{"formula": "PtSnSeS2", "sg": "C2/m", "case": "-2.25% biaxial strain in the (010) plane", "xc": "EV93", "calculated direct band gap [eV]": 1.462}
{"formula": "IrAsTe", "sg": "Pmn21", "case": "+2% biaxial strain in the (100) plane, other dimensions held", "xc": "DFT-HSE06", "calculated direct band gap [eV]": 1.941, "strain energy [meV per atom]": 17.55, "mean in-plane stress σ∥ (positive = tensile) [GPa]": 6.571}
{"formula": "BeHg3TeS3", "sg": "R3m", "case": "-2.4% uniaxial strain along [1-100], other dimensions held", "xc": "r2SCAN+rVV10", "calculated direct band gap [eV]": 0.751}
{"formula": "SrCdAsI", "sg": "R-3m", "case": "+1% biaxial strain in the (0001) plane", "xc": "r2SCAN+D3(BJ)", "calculated direct band gap [eV]": 1.001}
{"formula": "ClNaPbSe", "sg": "No. 160", "xc": "DFT-HSE06", "calculated direct band gap [eV]": 2.735}
{"formula": "Li2CN2", "sg": "I4/mmm", "case": "(100) surface, 3.7 Å film", "xc": "PBE0@PBE", "calculated direct band gap [eV]": 5.184}
{"formula": "strontium orthostannate (Sr2SnO4)", "sg": "No. 14", "case": "uniaxial strain ∥ [010]: +1.6%, transverse dimensions constant", "xc": "PBE0", "calculated direct band gap [eV]": 4.724, "experiment": "unstrained Sr2SnO4 (Cmce): optical gap = 4.6 eV (roughly, at an unstated temperature, by optical absorption)"}
{"formula": "Ge3S3Se2Sn2", "sg": "No. 160", "case": "2 GPa", "xc": "optB88-vdW", "calculated direct band gap [eV]": 0.368}
{"formula": "C6H16B2Cl4N2", "sg": "No. 2", "xc": "PBE0", "calculated direct band gap [eV]": 8.315}
{"formula": "lutetium scandate (LuScO3)", "sg": "No. 62", "case": "(100)-oriented surface, 8.4 Å thick film", "xc": "DFT-PBEsol", "calculated direct band gap [eV]": 3.122}
{"formula": "Ga2STe2", "sg": "No. 44", "case": "2 GPa", "xc": "DFT-HSE06", "calculated direct band gap [eV]": 2.506}
{"formula": "YAgSeS", "sg": "P3m1", "case": "-0.5% biaxial strain in the (0001) plane", "xc": "DFT-r2SCAN", "calculated direct band gap [eV]": 2.201}
{"formula": "AlB3GaN5", "sg": "No. 160", "case": "10 GPa", "xc": "DFT-HSE06", "calculated direct band gap [eV]": 4.854}
{"formula": "AuCs4O2RbTe", "sg": "No. 123", "case": "lattice parameters set to Cs4RbAuO2Se values", "xc": "RS-DDH", "calculated direct band gap [eV]": 3.162}
{"formula": "CSY2", "sg": "No. 160", "case": "-0.75% (11-20) biaxial strain", "xc": "PBEsol0", "calculated direct band gap [eV]": 1.680}
{"formula": "YAlO2S", "sg": "P4mm", "case": "-3.6% biaxial strain in the (001) plane", "xc": "DFT-r2SCAN", "calculated direct band gap [eV]": 3.873}